NiSi3P4 (I-42m, tetragonal), ε_biax = -4.5% in the (001) plane, all other strains zero by PBEsol => mean distance to the closest neighbouring atom 2.129 Å, d_min(Si–first shell) 2.188 Å, maximum first-shell bond length around silicon 2.207 Å
Na2ZrBr6 (R-3, rhombohedral) by HSE06 => calculated E_g (direct) 3.88 eV
HfOS (P3m1, trigonal) by r2SCAN+rVV10 => mass per unit volume 7.44 g/cm³, formation energy ΔE_cp relative to the most competing phases 225 meV/atom, E_coh per atom 6.83 eV per atom
Bi2Ti3As2O12 (R3, rhombohedral) by r2SCAN => mass per unit volume 6.16 g/cm³, formation energy ΔE_cp relative to the most competing phases 70 meV/atom, E_coh per atom 5.29 eV per atom
ScPtBe (Pnma), no spin by r2SCAN => mass per unit volume 9.23 g/cm³, E_coh per atom 5.47 eV per atom, DOS at the Fermi level 0.489 per eV per atom
Sr4MnO5 (R-3m, rhombohedral) by r2SCAN+U => maximum magnetic moment on an individual atom 3.67 μB, saturation magnetization 0.00 T, energy of the lowest non-ferromagnetic order relative to the ferromagnetic state -91 meV per magnetic atom
LiDy4CoO8 (C2/m, monoclinic) by r2SCAN+U => ΔE_f -3.3 eV per atom
Ga2AlN3 (I-4m2), -0.5% biaxial strain in the (001) plane by PBEsol => calculated E_g 2.4 eV [observed: Ga2AlN3 (alloy, P63mc): band gap 4.09 eV (film, photoluminescence peak)]
Ga4AlAs5 (Imm2, orthorhombic) by PET-MAD-S 1.6 (machine-learned potential) => ΔE_f -0.5 eV per atom
SnSSe (P3m1, trigonal), nanosheet, 2-layer by MACE-MPA-0+D3(BJ) (machine-learned potential) => energy of cleavage 0.4 J/m2
Tl3GaF6 (P21/c) by r2SCAN+rVV10 => calculated E_g 4.1 eV
AgCuPt (F-43m, cubic) by PBE => DOS within ~0.2 eV of E_F 0.338 states/eV per atom
Ra2Ba3Br10 (Amm2, orthorhombic) by r2SCAN+rVV10 => mass per unit volume 5.34 g/cm³, formation energy ΔE_cp relative to the most competing phases 16 meV/atom, E_coh per atom 4.18 eV per atom
NiGa3 (Cmmm, orthorhombic) by r2SCAN => K_0 103 GPa
Cs2PbO3 (Cmc21, orthorhombic) by PBE => mass per unit volume 6.09 g/cm³, formation energy ΔE_cp relative to the most competing phases -52 meV/atom, E_coh per atom 3.47 eV per atom
HfTiN2 (P-6m2, hexagonal) by PBEsol => orientationally averaged ρλ figure of merit 14.48 10⁻¹⁶ Ω m², basal-plane ρλ 23.11 10⁻¹⁶ Ω m², c-axis resistivity–mean free path product 8.286 10⁻¹⁶ Ω m², Poisson's ratio (Voigt–Reuss–Hill average) 0.259, longitudinal wave velocity of the polycrystalline aggregate 6.972 km s⁻¹, transverse sound velocity v_t of the polycrystalline aggregate 3.978 km s⁻¹
rutile SnO2 by revPBE+D3 (remark: doubtful: the gap is so narrow that the bands may be inverted) => directionally averaged hole effective mass (harmonic mean) 1.558 mₑ
TiTaRuAl (P4mm, tetragonal) by PBE => ΔE_f -0.3 eV per atom
ZnSiN2 (R3m, rhombohedral), 3 GPa by PBE+D3(BJ) => wavenumber of the lowest-lying optical phonon at the Brillouin zone centre (negative if imaginary) 160.8 cm-1
NH4SF3 (P-1) by PBE+D3 => ΔE_f -1.0 eV per atom
brannerite-type ThTi2O6 by r2SCAN+rVV10 => magnetic moment per atom 0.0 Bohr magnetons per atom
Pb2SnSe2Te (I4/mmm, tetragonal) by PBEsol => ΔE_f -0.4 eV per atom
CsCuS (Cmcm, orthorhombic), element: Cu by r2SCAN, harmonic => softest optical mode frequency at the Γ point (r2SCAN, negative for an unstable mode) 32 cm-1, maximum Γ-point phonon frequency ω_max (r²SCAN, no non-analytic term correction) 417 cm-1, minimum r2SCAN phonon frequency at cell-doubling zone-boundary points (negative if imaginary) -17 cm-1, largest imaginary phonon frequency (r2SCAN, given as negative, 0 if none) -17 cm-1, highest lattice vibrational frequency from the r2SCAN meta-GGA 426 cm-1
Ba3MgTi2O8 (P-3m1, trigonal) by r2SCANh => magnetic moment per atom 0.0 Bohr magnetons per atom